Computed values

LiSrScF<sub>6</sub> [P-31c, no. 163] | r²SCAN | E_above_hull: 28 meV per atom | atomization energy per atom: 5.41 eV atom⁻¹ | density: 3.33 g cm⁻³
lithium iron(III) pyrophosphate (LiFeP<sub>2</sub>O<sub>7</sub>) [C2, no. 5] | r²SCAN+U | E_above_hull: 0.0 meV per atom | density: 3.38 g cm⁻³
Mo<sub>2</sub>O<sub>2</sub>(PO<sub>4</sub>)(P<sub>2</sub>O<sub>7</sub>) [P-1, no. 2] | r²SCAN+U | E_above_hull: 3 meV per atom | density: 3.16 g cm⁻³
C<sub>12</sub>H<sub>11</sub>N<sub>3</sub>O<sub>2</sub> [P-1, no. 2] | r²SCAN+rVV10 | E_above_hull: 289 meV per atom | atomization energy per atom: 5.01 eV atom⁻¹ | density: 1.47 g cm⁻³
Dion–Jacobson CsBa<sub>2</sub>Nb<sub>3</sub>O<sub>10</sub> | r²SCAN | E_above_hull: 0.0 meV per atom | atomization energy per atom: 6.33 eV atom⁻¹ | density: 5.63 g cm⁻³
C<sub>14</sub>H<sub>14</sub>Cu<sub>2</sub>I<sub>2</sub>N<sub>4</sub> [C2/c, no. 15] | r²SCAN+rVV10 | E_above_hull: 226 meV per atom | atomization energy per atom: 4.77 eV atom⁻¹ | density: 2.47 g cm⁻³ | formation energy with SOC: -0.020 eV atom⁻¹
lithium potassium tungstate (KLiWO<sub>4</sub>) [Cc, no. 9] | r²SCAN | E_above_hull: 0.0 meV per atom | atomization energy per atom: 5.51 eV atom⁻¹ | density: 4.09 g cm⁻³ | formation energy with SOC: -2.396 eV atom⁻¹
K<sub>4</sub>CePr<sub>3</sub>S<sub>8</sub> [R-3m, no. 166] | r²SCAN+rVV10 | E_above_hull: 0.0 meV per atom | density: 3.62 g cm⁻³ | net magnetic moment excluding Pr 4f moments: 1 μB per formula unit
2H-vanadium diselenide [P6<sub>3</sub>/mmc, no. 194] | r²SCAN+rVV10 | E_above_hull: 6 meV per atom | atomization energy per atom: 4.30 eV atom⁻¹ | density: 5.64 g cm⁻³
C8H5NO8U [C2/c] | r²SCAN+rVV10 | E_above_hull: 162 meV per atom | atomization energy per atom: 5.67 eV atom⁻¹ | density: 3.14 g cm⁻³ | formation energy with SOC: -1.023 eV atom⁻¹
Tl<sub>2</sub>AcMnO<sub>6</sub> [P1, no. 1] | r²SCAN | E_above_hull: 195 meV per atom | atomization energy per atom: 4.53 eV atom⁻¹ | density: 8.73 g cm⁻³ | formation energy with SOC: -1.717 eV atom⁻¹
SmYbSe3 [Cmcm] | r²SCAN+rVV10 (remark: One compound that might be among its lowest competing phases, Sm4Yb11Se22 (from the Materials Project, space group C2/m, with 37 atoms in its primitive cell), went uncalculated, so the energy above the hull may be too low) | E_above_hull: 41 meV per atom
KZrVO<sub>5</sub> [C2/c, no. 15] | r²SCAN | E_above_hull: 28 meV per atom | atomization energy per atom: 6.14 eV atom⁻¹ | density: 3.63 g cm⁻³
K<sub>3</sub>Zn<sub>2</sub>CoF<sub>9</sub> [P-3m1, no. 164] | r²SCAN+U | E_above_hull: 1 meV per atom | density: 3.97 g cm⁻³
Tl6MoO12 [R-3] | r²SCAN | E_above_hull: 11 meV per atom | atomization energy per atom: 3.79 eV atom⁻¹ | density: 9.73 g cm⁻³ | formation energy with SOC: -1.014 eV atom⁻¹
bismuth copper oxytelluride (BiCuOTe) [P4/nmm, no. 129] | r²SCAN | E_above_hull: 24 meV per atom | atomization energy per atom: 3.42 eV atom⁻¹ | density: 8.84 g cm⁻³ | formation energy with SOC: -0.497 eV atom⁻¹